First-principles data

At the r²SCAN level, a (110)-oriented Mn₂Fe₃Ge₃ surface in Cmcm, orthorhombic shows a work function of 4.92 eV.

According to r²SCAN, Bi₆TiV₂O₁₆ in C2, monoclinic has an electron Frohlich coupling of 3.42, an electron polaron binding of 181 meV, a hole Frohlich coupling of 5.65 and a mean longitudinal polar phonon of 50 meV.

According to OFR2, CsNa₂P in Fm3̄m, cubic has a formation energy of -0.24 eV/atom.

At the LDA level, C13H6F3I2N in P212121 (at 2 GPa) shows a hole mass (harmonic mean over directions) of 1.307 m_e.

According to r²SCAN, PdCuAuIn in Pmmm has an elastic constant (C11) of 183 GPa, an elastic constant (C12) of 140 GPa, an elastic constant (C13) of 120 GPa, an elastic constant (C22) of 164 GPa, an elastic constant (C23) of 122 GPa and an elastic constant (C33) of 175 GPa.

According to r2SCAN+rVV10, the Al(110) (Fm3̄m)/Zr₂Si(211) (I4/mcm) interface has a work of separation of 2.85 J/m², a shortest distance across of 2.47 Å and a contact potential of 0.137 eV.

At the r2SCAN+U level, ilmenite-type MnVO₃ in P1̄, triclinic shows an energy above hull of 13 meV/atom and a density of 4.82 g/cm³.

According to HSE06, BaYAuTe₃ in Pnma, orthorhombic has a computed least direct gap of 1.18 eV, a computed band gap with spin-orbit coupling of 0.98 eV and a computed least direct gap with spin-orbit coupling of 0.98 eV.

According to r2SCAN+rVV10 shifted to the HSE06 gap, C₁₅H₁₄O₆ in P2₁, monoclinic has an onset of direct absorption at 1 per μm of 4.87 eV, a computed onset above band gap of 0.05 eV, an onset of direct absorption at 10 per μm of 4.91 eV, a direct absorption at 589 nm of 0.00 per μm and an efficiency of an ideal solar cell 0.5 μm thick by direct absorption of 0.0 %.

At the r²SCAN level, Sc₄MgZr in C2/m, monoclinic shows an electrons per atom (filled shells, Sc 3d) of 1.9, a band centre from the Fermi level (filled shells, Sc 3d) of -0.87 eV, an electrons per atom (filled shells, Zr 4d) of 3.4 and a band centre from the Fermi level (filled shells, Zr 4d) of -0.95 eV.

Experimentally, Ba2CuGe2O7 (P-421m) has a highest zone-centre phonon of 838 cm⁻¹ (single crystal, 300 K, polarized infrared reflectivity). At the r²SCAN level, Ba2CuGe2O7 in P-421m (remark: without LO-TO splitting) shows a highest zone-center phonon frequency of 821 cm-1.

Experiment gives ZnS (phase not stated) a surface ionisation energy of 7.5 eV (photothreshold). At the HSE06 level, a (112̄0)-oriented zinc sulphide surface in P3m1, trigonal (ZnS termination above ZnS, from the bulk band edges) shows a surface ionization energy of 6.76 eV.